Simulation summary

Formula & Symmetry & Case & experimental value & Method & Remark & Result \\
\hline
Cd2ZnO3 & Imm2 & holes & - & r2SCAN + SOC & The undoped crystal's own electrons and holes change the coefficient by 10 μV/K or more up to 10¹⁸ per cm³ at 300 K, up to 10²⁰ at 600 K and up to 10²⁰ at 900 K, and the second set's often at heavier doping and lower temperature too. Those values, of which some even have their sign reversed, hang on the gap, and on giving electrons and holes the same relaxation time. r2SCAN usually makes a gap too narrow. HSE06 gives these bands a gap of 1.25 eV & absolute Seebeck coefficient S(T = 600 K) at doping level N = 1e+18 cm⁻³ -137 uV/K; absolute Seebeck coefficient S(T = 600 K) at doping level N = 1e+19 cm⁻³ 88 uV/K; absolute Seebeck coefficient S(T = 600 K) at doping level N = 1e+20 cm⁻³ 354 uV/K; absolute Seebeck coefficient S(T = 600 K) at doping level N = 1e+21 cm⁻³ 182 uV/K \\
orthorhombic TiCr$_{2}$B$_{4}$ & Immm, No. 71 & - & - & r²SCAN & doubtful: the average over energy may be far from the value at the Fermi level itself, and can even change the other way & DOS within ~0.2 eV of E$_{F}$ 0.545 states/eV per atom \\
Rb4H4TeS3 & Cm & - & - & LDA & - & hole conductivity effective mass (directional harmonic mean) 2.869 m0 \\
trigonal SrMn(CO$_{3}$)$_{2}$ & P312, No. 149 & - & - & r2SCAN+U & - & magnetization M 0.00 μB per atom \\
RbCoF3 & Pm-3m & - & static permittivity 6.32 (infrared reflectivity fit) & GGA-PBEsol & - & low-frequency dielectric constant 7.8 \\
orthorhombic TaMoPt$_{6}$ & Pmm2, No. 25 & - & - & r²SCAN & - & G 104 GPa; E 278 GPa; Poisson's ratio ν 0.34; mass density 19.5 g/cm3; incompressibility K 287 GPa; universal anisotropy index A^U 0.50 \\
cubic LaMg$_{16}$Al$_{12}$ & I$\bar{4}$3m, No. 217 & - & - & r²SCAN & - & La 5d PDOS at E$_{F}$ (states/eV/La atom) 0.71; La 4f PDOS at E$_{F}$ (states/eV/La atom) 0.16; Al 3p PDOS at E$_{F}$ (states/eV/Al atom) 0.33 \\
orthorhombic Ca$_{2}$Ag$_{3}$Al$_{5}$ & Ibam, No. 72 & - & - & r²SCAN & - & bare conduction-electron plasma energy E$_{p}$ 4.79 eV; minimum unscreened ħω_p over polarizations 4.66 eV; position of the lowest plasmon resonance 11.97 eV; −Re(ε)/Im(ε) at a wavelength of 633 nm 0.65; percentage of solar radiation absorbed by an opaque slab 32 %; luminous transmittance T$_{lum}$ for a 10 nm thin film 36 % \\
amorphous La49Hf23Zr16Sc12 oxide & - & - & - & r2SCAN+rVV10 & a learned potential made the glass; this method failed its lab check; its conductivities tend to be low & k$_{AF}$ (T = 600 K) 0.866 W m-1 K-1 \\
La2Pd3ZnGe4 & P-4m2 & - & - & r²SCAN & - & V$_{zz}$(La) 5.27 ×10²¹ V/m²; asymmetry parameter of the electric field gradient at La 0.49; La quadrupolar coupling constant C$_{Q}$ (absolute value) 26.3 MHz; highest zero-field quadrupole resonance frequency of the La nuclei 5.49 MHz; V$_{zz}$(Zn) -2.13 ×10²¹ V/m²; asymmetry parameter of the electric field gradient at Zn 0.00 \\
monoclinic Y$_{6}$C$_{2}$S & C2/m, No. 12 & - & - & r²SCAN & - & elastic constant C$_{44}$ 33.2 GPa; elastic constant C$_{55}$ 51.7 GPa; elastic constant C$_{66}$ 39.4 GPa; elastic constant C$_{15}$ -5.2 GPa; elastic constant C$_{25}$ 8.4 GPa; elastic constant C$_{35}$ 14.4 GPa \\
cubic NbRuFeIn & F$\bar{4}$3m, No. 216 & - & - & r²SCAN & - & Poisson's ratio ν$_{H}$ in the Hill approximation 0.287; polycrystalline longitudinal sound velocity 6.002 km s⁻¹; v$_{t}$ (polycrystal) 3.283 km s⁻¹; Debye temperature Θ$_{D}$ from the average sound velocity 440.7 K \\
chalcopyrite AgGaSe$_{2}$ & - & - & - & r2SCAN + SOC & The undoped crystal's own electrons and holes change the coefficient by 10 μV/K or more up to 10¹⁸ per cm³ at 900 K, and the second set's often at heavier doping and lower temperature too. Those values hang on the gap, and on giving electrons and holes the same relaxation time. r2SCAN usually makes a gap too narrow. HSE06 gives these bands a gap of 1.41 eV & intrinsic electrical conductivity divided by the relaxation time at 600 K 0.00098 ×10¹⁸ per Ω m s; intrinsic electrical conductivity divided by the relaxation time at 900 K 0.031 ×10¹⁸ per Ω m s \\
Mn2CrSbO6 & R3 & (0001) surface & - & r2SCAN+U & - & surface energy 0.75 J/m2 \\
orthorhombic GeBr$_{2}$ & Cmce, No. 64 & - & - & r2SCAN+rVV10 shifted to the HSE06 gap & - & n (E ∥ a, λ = 589 nm) 2.63; refractive index along the b axis at 589 nm 2.59; refractive index along the c axis at 589 nm 2.50 \\
trigonal InCrTeO$_{6}$ & P$\bar{3}$1c, No. 163 & - & - & r2SCAN+U+rVV10 & - & atomic volume 11.3 Å³ per atom \\
rhombohedral RbTcF$_{6}$ & R$\bar{3}$m, No. 166 & - & - & r²SCAN & - & hole effective mass in the ab plane 9.7 m0; c-axis hole effective mass 14 m0 \\
TiWPtAl3 & Amm2 & -3% uniaxial strain along [010], other dimensions held & - & GGA-PBEsol & - & lowest q = 0 optical phonon frequency ν$_{opt}$ (minus sign if imaginary) 116.0 cm⁻¹ \\
orthorhombic MoZr$_{2}$N & Immm, No. 71 & - & - & HSE & - & lowest q = 0 optical phonon frequency ν$_{opt}$ (minus sign if imaginary) 131.0 cm⁻¹ \\
Pm-3m LaPd3(110) on R-3c LaAlO3(11-20) & - & - & - & r2SCAN+rVV10 with HSE06 band edges & this method failed a lab check: a barrier's change between two metals on one substrate & φ$_{Bn}$ 1.73 eV; φ$_{Bp}$ 3.52 eV \\
tetragonal CuMg$_{2}$GaSe$_{4}$ & I$\bar{4}$2m, No. 121 & holes & - & HSE06 + SOC & - & (PF/τ)_max (300 K) 11 ×10¹⁰ W/(m K² s); (PF/τ)_max (600 K) 33 ×10¹⁰ W/(m K² s); (PF/τ)_max (900 K) 48 ×10¹⁰ W/(m K² s) \\
K2As2Se3S & P1 & - & - & r2SCAN+rVV10 & - & energy above the hull (EAH) 27 meV/atom; E$_{coh}$ per atom 3.10 eV per atom; mass density 3.48 g/cm3 \\
rock-salt PbTe & Fm-3m & +1.5% uniaxial strain along [110] & - & N12 & - & elastic strain energy 1.021 meV/atom; tension-positive uniaxial stress 0.680 GPa \\
tetragonal Hf$_{2}$WAu & P4/mmm, No. 123 & - & - & r²SCAN & - & bulk modulus 165 GPa \\